First-principles data

Calculations on Ba3SrPd2 (C2/m) with r2SCAN+rVV10 yield a bulk resistivity times mean free path along the axis where the product is largest of 52.5 ×10⁻¹⁶ Ω m².
Calculations on a substitutionally disordered alloy of InxBi1−xN (x = 0.933) (P63mc) with DFT (r2SCAN) yield an average volume per atom of 15.9 Å3/atom.
With hybrid DFT (HSE06), we obtain for Li3(TeO3)(OH) (P21/m) an ε∞ of 2.82, a refractive index of 1.68, a n_max − n_min of 0.070, a below-bandgap Fresnel reflectance of 0.064 and an electronic part of the polarisability (αel) of 9.18 Å³ per formula unit.
Calculations on C15 YNi2 (100) on orthorhombic K2Se3 (010) with r2SCAN+rVV10 with HSE06 band edges (remark: this method failed a lab check: a barrier's change between two metals on one substrate) yield a ΦBn of 0.04 eV and a ΦBp of 1.44 eV.
With AMSET (on HSE06's bands), we obtain for KLiS (P4/nmm) an electron mobility in the photodiode of 41.0 cm²/(V s) and a hole mobility in the photodiode of 4.8 cm²/(V s).
With DFT (r2SCAN), we obtain for Hf3IrAl3Si2 (P-62m) an average Hf Bader charge of 1.44 e, an average Ir Bader charge of -4.30 e, an average Al Bader charge of 1.74 e and an average Si Bader charge of -2.61 e.
Calculations on Zr2AlN (P63/mmc) with DFT (r2SCAN) yield a modulus of elasticity in shear of 104 GPa, an elastic modulus (E) of 254 GPa, a ν of 0.22, a D_calc of 5.65 g/cm^3, a B of 151 GPa and an elastic anisotropy (universal index) of 0.06.
With r2SCAN+U, we obtain for V2(SO4)3 (C2/c) (T = 300 K) a frequency ω at which the normalized cumulative κL reaches 50% of 60 cm-1 and a frequency ω at which the normalized cumulative κL reaches 90% of 265 cm-1.
Calculations on CrTa2O5N (Cm) with hybrid DFT (HSE06) yield a highest Cr on-site moment magnitude within atom-centered spheres of 2.48 Bohr magnetons.
Calculations on the complex formed by Mg incorporated on the Zn sublattice and a vacant In site in InGaZnO4 (P2/m) (long-range-ordered alloy) with PBE0 (remark: the host may rearrange around Mg_Zn–v_In(0); Mg_Zn–v_In can rearrange into a lower defect; the host may rearrange around v_In(0)) yield a binding energy (positive if bound) for Mg_{Zn}^0 + Va_{In}^0 → (Mg_{Zn}–Va_{In})^0 of -0.25 eV.
Calculations on AgZn2WO6 (C2/m) with DFT (r2SCAN) yield a Neel temperature of 13 K, a mean-field transition temperature TMF of 33 K and a Curie–Weiss temperature of -34 K.
With DFT (LDA), we obtain for LaScAl2O6 (P4/mmm) (1:1 superlattice) (remark: doubtful: it includes the strain energy of another functional's geometry) an E_f of -3.48 eV per atom.
With hybrid DFT (HSE06), we obtain for Cs vacancy in CsTaB2O6 (Pmn21) (remark: further charges may be stable) a (0/−) level relative to the valence band maximum of 0.95 eV and a (0/−) level's depth below the conduction band minimum of 3.99 eV.
Calculations on O vacancy in Bi2WO6 (Pca21) (site 4a at 0.24 0.5 0.78) with r2SCAN with HSE06 band edges (remark: further charges may be stable) yield a (2+/0) level relative to the valence band maximum of 2.77 eV and a (2+/0) level's depth below the conduction band minimum of 0.59 eV.
Calculations on ErPO4 (I41/amd) with DFT (LDA) yield an E_f of -3.44 eV per atom. In experiments on it, the formation enthalpy is -1985 kJ/mol (powder, 298 K, oxide-melt drop solution calorimetry).
Calculations on ZnAlSiN3 (P21) with DFT (r2SCAN) yield a modulus of elasticity in shear of 128 GPa and an elastic modulus (E) of 320 GPa.
With rev-vdW-DF2, we obtain for In3S2 (R-3m) a DOS near EF (about ±0.2 eV) of 0.206 states/eV per atom.
With DFT (r2SCAN), we obtain for LaPdPt3B (P6/mmm) a density of states at the Fermi level with spin-orbit coupling of 0.34 per eV per atom.
Calculations on CaAl3AmO7 (P21) with DFT (r2SCAN) yield a CBM effective mass of 22.00 m_0.
With DFT (r2SCAN), we obtain for SrIrGa2 (R-3m) an EFG Vzz (Sr) of -2.57 ×10²¹ V/m², an EFG asymmetry parameter η at the Sr site of 0.00, an abs(CQ) for Sr of 19.0 MHz, a highest Sr NQR frequency of 3.16 MHz, an EFG Vzz (Ga) of 13.0 ×10²¹ V/m² and an EFG asymmetry parameter η at the Ga site of 0.00.
Calculations on CsLuZnTeSe2 (Cmcm) with r2SCAN+rVV10 yield an average Cs Bader charge of 0.80 e, an average Lu Bader charge of 1.90 e, an average Zn Bader charge of 0.63 e, an average Te Bader charge of -0.98 e and an average Se Bader charge of -1.18 e.
With DFT (LDA), we obtain for Sc4PSeS2 (P2/m) a DOS near EF (about ±0.2 eV) of 0.450 states/eV per atom.
With hybrid DFT (HSE06), we obtain for the (31-1) face of Ba2Sn3O8 (C2/m) (terminated by O over O and Sn, from the bulk band edges) a surface electron affinity (EA) of 3.04 eV.
Calculations on a film of tetragonal CuAlS2 (101) on cubic BaSnO3 (110), coincidence cell 2 with r2SCAN+rVV10 yield a work of separation of 1.63 J m-2, a smallest cross-interface atomic separation of 1.76 Å and a potential step due to the interface dipole of 1.46 eV.
Calculations on I4/mcm Cr5B3(001) on F-43m ZnS(100) with r2SCAN+rVV10 with HSE06 band edges (remark: this method failed a lab check: a barrier's change between two metals on one substrate) yield a ΦBn of 1.56 eV and a ΦBp of 1.84 eV.
Calculations on S vacancy in KCuS (Pnma) with r2SCAN+rVV10 with HSE06 band edges (remark: further charges may be stable) yield a (+/0) level relative to the valence band maximum of 0.52 eV and a (+/0) level's depth below the conduction band minimum of 2.42 eV.
Calculations on amorphous Ge50Ga16S34 with DFT (r2SCAN) (remark: a learned potential made the glass) yield a static relative permittivity of 16.827.
With DFT (r2SCAN), we obtain for Hf2Ti4Ga3N3 (C2/c) a ħω_p of 2.62 eV, a r.m.s. Fermi speed of 3.05 ×10⁵ m/s, a bulk resistivity × electron mean free path of 23.7 ×10⁻¹⁶ Ω m², a lowest Drude plasma frequency of 2.21 eV, a maximum plasma energy ħω_p of 2.88 eV and a resistivity scaling figure of merit ρλ for the best axis of 20.8 ×10⁻¹⁶ Ω m².
Calculations on a neutral Te interstitial in Mo4S7Te (Cm) (24-atom cell, from the pure elements) with optB88-vdW (remark: doubtful: it includes the strain energy of another functional's geometry) yield a formation enthalpy of 3.21 eV.
Calculations on Fe2NbSn (Fm-3m) with DFT (r2SCAN) yield an unscreened intraband plasma energy of 3.63 eV, a lowest plasmon frequency of 18.50 eV, a solar absorptivity of the opaque material of 46 %, a visible transmittance T_vis at a film thickness of 10 nm of 24 % and a mean interband ε″ (800–2500 nm) of 27.
With r2SCAN with HSE06 band edges, we obtain for a Mg-on-Zn antisite in Mg2ZnN2 (I4/mmm) (remark: further charges may be stable) a (2+/0) level relative to the valence band maximum of 0.35 eV and a (2+/0) level's depth below the conduction band minimum of 0.98 eV.
Calculations on C4H10ClN (Pnma) with r2SCAN+rVV10 yield a conduction-band effective mass along b of 1.0 m_0, a me* along a of 1.1 m_0 and an electron m* (∥ c) of 1.1 m_0.